Computed values

r2SCAN+U gives BiCrO3 (R3c, no. 161) an E_form of -1.85 eV per atom.
rSCAN predicts that MgCdZn2O4 (Cmmm, no. 65) (remark: doubtful: it includes the strain energy of another functional's geometry) has an E_form of -1.81 eV per atom.
vdW-DF-cx predicts that perovskite RbCoF3 has an E_form of -2.22 eV per atom.
r²SCAN predicts that YGe2 (C2/m) has an E_form of -0.58 eV per atom.
RPA@r2SCAN gives In2GaN2As (P3m1, no. 156) an E_form of -0.09 eV per atom.
r²SCAN gives CeSi2 (I4_1/amd, no. 141) an E_form of -0.68 eV per atom. Experiment gives CeSi2 (I41/amd) a formation enthalpy of -50 kcal/mol (298 K).
r²SCAN predicts that BaTiAs2 (Cccm, no. 66) has an E_form of -1.04 eV per atom.
r2SCAN+rVV10 predicts that C10H15CaNO9P2 (P-1, no. 2) has an E_form of -0.87 eV per atom.
r2SCAN0 predicts that NaHoF4 (I4/mcm, no. 140) has an E_form of -4.12 eV per atom. Measurements on NaHoF4 (alloy, P-6) find a formation enthalpy of -2308 kJ/mol (298 K, oxide melt solution calorimetry).
r²SCAN predicts that Cr3Pd7 (C2/m, no. 12) has an E_form of -0.16 eV per atom.
r²SCAN gives Li7Fe4Co4As8 (Pmm2, no. 25) an E_form of -0.43 eV per atom.
GGA-PBEsol predicts that CsTaF6 (R-3, no. 148) has an E_form of -3.25 eV per atom.